DFT results

r²SCAN+rVV10 run on C2H2BrN3 (Pbca, orthorhombic) finished: volume per atom = 12.7 A^3/atom; vs experiment: volume 13.56 Å³/atom (296 K, diffraction)
r²SCAN+rVV10 shifted to the HSE06 gap run on Cs2Au2Se3 (C2/c, monoclinic) finished: calculated blueshift of the absorption onset from the bandgap = 0.27 eV, direct-transition absorption onset at α = 10 × 10⁴ cm⁻¹ = 2.72 eV, α_dir(589 nm) = 0.00 per μm, photovoltaic efficiency limit of a 0.5 μm film from direct optical transitions = 14.4 %
r2SCAN run on alpha-pentatantalum trisilicide (I4/mcm, tetragonal) (remark: without LO-TO splitting) finished: highest phonon wavenumber at q = 0 (without LO–TO splitting) = 408 cm-1
PBEsol run on SrCa2YPt (P2/m, monoclinic), W_Sr, on 1 of 6 sublattice sites finished: substitution energy E_sub = 4.27 eV
LDA run on KIBr2 (P63/mmc) finished: hole effective mass (harmonic mean over directions) = 1.562 m_e, single-crystal elastic constant C11 = 11.87 GPa, single-crystal elastic constant C12 = 10.04 GPa, single-crystal elastic constant C13 = 15.11 GPa, single-crystal elastic constant C33 = 31.71 GPa
r²SCAN + SOC run on Ho2Mo2C3 (C2/m, monoclinic), hole carriers (remark: The undoped crystal's own electrons and holes change the coefficient by 10 μV/K or more up to 10²¹ per cm³ at 300 K, up to 10²¹ at 600 K and up to 10²¹ at 900 K, and the second set's often at heavier doping and lower temperature too. Those values, of which some even have their sign reversed, hang on the overlap, and on giving electrons and holes the same relaxation time. r2SCAN can close a real gap) finished: Seebeck coefficient at 900 K and a carrier concentration of 1e+18 cm⁻³ = -15 μV/K, Seebeck coefficient at 900 K and a carrier concentration of 1e+19 cm⁻³ = -15 μV/K, Seebeck coefficient at 900 K and a carrier concentration of 1e+20 cm⁻³ = -15 μV/K, Seebeck coefficient at 900 K and a carrier concentration of 1e+21 cm⁻³ = -9 μV/K
r²SCAN+U run on MgMnV(PO4)2F2 (P1, triclinic) finished: energy above the convex hull = 66 meV/atom, D_calc = 3.37 g/cc
r2SCAN run on Gd3RhAl3Ge2 (P-62m, hexagonal) finished: ⟨q_Bader⟩(Gd) = 1.44 e, ⟨q_Bader⟩(Rh) = -3.22 e, ⟨q_Bader⟩(Al) = 1.01 e, ⟨q_Bader⟩(Ge) = -2.06 e